| Formula | Space group | System | Functional | Volume [Å³/atom] | experiment |
|---|---|---|---|---|---|
| RbNa2Bi | Fm-3m, #225 | - | BEEF-vdW | 34 | - |
| Sc2TiO5 | Cmcm | - | r²SCAN | 12 | - |
| GdPaMn4Si4 | P4/mmm, #123 | - | r²SCAN | 17 | - |
| Ag3In4 | P6/mmm, #191 | - | r²SCAN | 22 | - |
| Zr5Zn | P4/mmm, #123 | - | r²SCAN | 22 | - |
| Sr2ZnSbO6 | Fm-3m | - | r²SCAN | 13 | - |
| Al4SeS5 | P1 | - | PET-OMAD-S+D3(BJ) (machine-learned potential) | 21 | - |
| Zn2AuCu | P4/mmm, #123 | - | r2SCAN+D3(BJ) | 14 | Zn2AuCu (Fm-3m): volume 14.38 Å³/atom (diffraction) |
| MnNi2 | I4_1/amd, #141 | - | r²SCAN | 11 | - |
| chalcopyrite ZnGeSb2 | I-42d, #122 | (001) biaxial strain, ε = -3% | r²SCAN | 28 | - |
| Pd5AuBi2 | I4/mmm | - | r²SCAN | 18 | - |
| LiRaH3 | Pm-3m, #221 | - | r²SCAN | 14 | - |
| tetragonal TiIr | - | -0.8% axial strain in the [110] direction | HSEsol | 14 | unstrained TiIr (P4/mmm): volume 14.74 Å³/atom (diffraction) |
| Pt2Te3S | P-3m1 | - | rVV10 | 25 | - |
| Sr(SH)Br | P6_3mc, #186 | - | r2SCAN+rVV10 | 28 | - |
| Na2GeSiS4 | Pmn2_1, #31 | - | r²SCAN | 24 | - |
| ZnPSeS2 | C2/m, #12 | - | r²SCAN | 22 | - |
| Cs7Fe2O8 | P21/c | - | r2SCAN+U | 23 | - |
| β-trigermanium tetranitride | - | - | r²SCAN | 12 | - |
| TaOsAgO6 | P312, #149 | (0001) biaxial strain, ε = -2% | GGA-PBEsol | 12 | - |
| Mg2Zn2S3Te | Amm2 | at 2 GPa | r2SCAN+rVV10 | 22 | - |
| Be2(BO3)(OH) | Pbca, #61 | - | PBE+D3 | 8 | volume 8.26 Å³/atom (diffraction) |
| HfZrSnC | P6_3mc, #186 | - | r²SCAN | 18 | - |
| Hf2V3Pt | R-3m, #166 | - | OFR2 | 16 | - |
| C16H16N2O | P21 | - | r2SCAN+rVV10 | 9 | - |
| YSc3P4 | Pm-3m, #221 | - | GGA-PBEsol | 19 | - |
| LuCd4O(BO3)3 | Cm, #8 | - | HSE06+D3 | 12 | volume 11.77 Å³/atom (293 K, diffraction) |
| Ba2CuAu | P6_3/mmc, #194 | +0.75% axial strain in the [1-100] direction | r²SCAN | 38 | - |
| ordered GaAs0.5Sb0.5 | P4/nmm, #129 | - | AM05 | 21 | - |
| Nb3V2Ga4Sn2 | Pmmn, #59 | - | GGA-PBE | 18 | - |
| CsVSe2 | C2/c, #15 | - | SevenNet-l3i5 (machine-learned potential) | 35 | - |
| Co2Ni2GeSi3 | Fmm2, #42 | - | GGA-PBEsol | 11 | - |